First-principles data

When SrNiCuZn in R3m is calculated with PBEsol, the lowest optical-branch frequency at the BZ center (negative for an imaginary mode) is 68.00 cm^-1, the phonon-limited in-plane resistivity ρab at 300 K is 8.914 uOhm cm, the phonon-limited resistivity along the c axis at 300 K is 42.82 uOhm cm, the λep is 0.263 and the electron mean free path at 300 K is 11.33 nm.

When MgZn2S3 in P3m1 (ε_biax = +1% in the (0001) plane, all other strains zero) is calculated with PBEsol, the lowest optical-branch frequency at the BZ center (negative for an imaginary mode) is 61.00 cm^-1.

We ran PBEsol on CdSnAs2 in P-4m2 ((001) biaxial strain, ε = +1.2%) and found that its lowest optical-branch frequency at the BZ center (negative for an imaginary mode) is 41.48 cm^-1, its Tr(κL)/3 at 300 K is 9.135 W m⁻¹ K⁻¹, its basal-plane (⊥ c) lattice thermal conductivity at T = 300 K is 9.724 W m⁻¹ K⁻¹, its c-axis lattice thermal conductivity at 300 K is 7.958 W m⁻¹ K⁻¹ and its average κL at 300 K (isotopically pure) is 9.368 W m⁻¹ K⁻¹. Measurements on unstrained CdSnAs2 (I-42d) find a thermal conductivity of 4 W/(m K) (298 K). Measurements on unstrained CdSnAs2 (chalcopyrite, I-42d) find a thermal conductivity of 4 W/(m K) (300 K).

When ordered Hf0.25Zr0.75VN in I4mm is calculated with r²SCAN, the lowest optical-branch frequency at the BZ center (negative for an imaginary mode) is 151.9 cm^-1.

When ordered Hg0.2Zn0.8Te in R3m is calculated with Stillinger-Weber (force field), the lowest optical-branch frequency at the BZ center (negative for an imaginary mode) is 27.18 cm^-1.

We ran r²SCAN on hexagonal diamond Si in P63/mmc (-0.75% biaxial strain in the (0001) plane) and found that its lowest optical-branch frequency at the BZ center (negative for an imaginary mode) is 109.7 cm^-1, its Tr(κL)/3 at 300 K is 128.9 W m⁻¹ K⁻¹, its basal-plane (⊥ c) lattice thermal conductivity at T = 300 K is 134.1 W m⁻¹ K⁻¹, its c-axis lattice thermal conductivity at 300 K is 118.4 W m⁻¹ K⁻¹ and its average κL at 300 K (isotopically pure) is 136.3 W m⁻¹ K⁻¹. As measured, unstrained Si (diamond, Fd-3m) has a thermal conductivity of 1.5 W/(cm K), a thermal conductivity of 148 W/(m K) and a thermal conductivity of 1.48 W/(cm K) (300 K).

We ran MACE-MPA-0 (machine-learned potential) on BaPdRuGe2 in I-4m2 and found that its lowest optical-branch frequency at the BZ center (negative for an imaginary mode) is 73.94 cm^-1.

When cinnabar CdTe in P3_121 is calculated with PBEsol, the lowest optical-branch frequency at the BZ center (negative for an imaginary mode) is 15.28 cm^-1, the Tr(κL)/3 at 300 K is 1.089 W m⁻¹ K⁻¹, the basal-plane (⊥ c) lattice thermal conductivity at T = 300 K is 0.974 W m⁻¹ K⁻¹, the c-axis lattice thermal conductivity at 300 K is 1.320 W m⁻¹ K⁻¹ and the average κL at 300 K (isotopically pure) is 1.094 W m⁻¹ K⁻¹. As measured, CdTe (F-43m) has a thermal conductivity of 6.2 W/(m K) and a thermal conductivity of 7.5 W/(m K) (300 K). As measured, CdTe (sphalerite, F-43m) has a thermal conductivity of 5.85 W/(m K) (300 K).

When CaMgBiCl in R-3m is calculated with PET-OMAD-S+D3(BJ) (machine-learned potential), the lowest optical-branch frequency at the BZ center (negative for an imaginary mode) is 53.86 cm^-1.

We ran MACE-MPA-0 (machine-learned potential) on ScIrPdB2 in I-4m2 and found that its lowest optical-branch frequency at the BZ center (negative for an imaginary mode) is 116.1 cm^-1.

We ran PBEsol on In3PSb2 in Imm2 and found that its lowest optical-branch frequency at the BZ center (negative for an imaginary mode) is 38.91 cm^-1, its Tr(κL)/3 at 300 K is 9.950 W m⁻¹ K⁻¹ and its average κL at 300 K (isotopically pure) is 9.990 W m⁻¹ K⁻¹.

We ran r²SCAN on YAl2CNO in R-3m and found that its lowest optical-branch frequency at the BZ center (negative for an imaginary mode) is 94.52 cm^-1.

When ZrPtGa in P6_3/mmc (uniaxial ε_[11-20] = +1.5%, ε⊥ = 0) is calculated with PET-MAD-S 1.6 (machine-learned potential), the lowest optical-branch frequency at the BZ center (negative for an imaginary mode) is -59.22 cm^-1.

We ran r²SCAN on α-V2O5 and found that its lowest optical-branch frequency at the BZ center (negative for an imaginary mode) is 66.03 cm^-1, its Tr(κL)/3 at 300 K is 6.322 W m⁻¹ K⁻¹ and its average κL at 300 K (isotopically pure) is 6.329 W m⁻¹ K⁻¹. As measured, V2O5 (Pmmn) has a thermal conductivity of 4.4 W/(m K) (298 K).

When C10H6O6 in C2/c (at 4.5 GPa) is calculated with PET-OMAD-S+D3(BJ) (machine-learned potential), the lowest optical-branch frequency at the BZ center (negative for an imaginary mode) is 79.25 cm^-1.

We ran r²SCAN on ordered In0.2Al0.8N in R-3m ((0001) biaxial strain, ε = +0.8%) and found that its lowest optical-branch frequency at the BZ center (negative for an imaginary mode) is 120.5 cm^-1, its Tr(κL)/3 at 300 K is 15.19 W m⁻¹ K⁻¹, its basal-plane (⊥ c) lattice thermal conductivity at T = 300 K is 17.51 W m⁻¹ K⁻¹, its c-axis lattice thermal conductivity at 300 K is 10.54 W m⁻¹ K⁻¹ and its average κL at 300 K (isotopically pure) is 15.20 W m⁻¹ K⁻¹.

We ran PET-OMat-S (machine-learned potential) on ordered Mg0.25Hg0.75S0.5Se0.5 in Fmm2 and found that its lowest optical-branch frequency at the BZ center (negative for an imaginary mode) is 25.44 cm^-1, its Tr(κL)/3 at 300 K is 0.642 W m⁻¹ K⁻¹ and its average κL at 300 K (isotopically pure) is 0.645 W m⁻¹ K⁻¹.

We ran PET-OMAD-S (machine-learned potential) on HfNbMo2 in P4/mmm and found that its lowest optical-branch frequency at the BZ center (negative for an imaginary mode) is 98.57 cm^-1.

When HfSi2O6 in Cm (constrained to the HfTi2O6 lattice) is calculated with r²SCAN, the lowest optical-branch frequency at the BZ center (negative for an imaginary mode) is -164.7 cm^-1, the mean high-frequency relative permittivity is 3.828 and the n∞ (orientational average) is 1.957.

When C48H20Cl4 in P-1 (under 4 GPa pressure) is calculated with rVV10 (remark: doubtful: the cell isn't fully relaxed), the lowest optical-branch frequency at the BZ center (negative for an imaginary mode) is 49.27 cm^-1.

We ran HISS on ordered In0.5Ga0.5BSb2 in Amm2 and found that its lowest optical-branch frequency at the BZ center (negative for an imaginary mode) is 38.38 cm^-1.

We ran SevenNet-0 (machine-learned potential) on Ca2H2O2ClBr in P3m1 and found that its lowest optical-branch frequency at the BZ center (negative for an imaginary mode) is 50.37 cm^-1.

We ran HSE06 on ordered In0.75Ga0.25P0.75As0.25 in Pm and found that its lowest optical-branch frequency at the BZ center (negative for an imaginary mode) is 59.86 cm^-1.

We ran WC on CaCl2-type PtO2 (uniaxially strained by -1.5% along [001]) and found that its lowest optical-branch frequency at the BZ center (negative for an imaginary mode) is 180.3 cm^-1.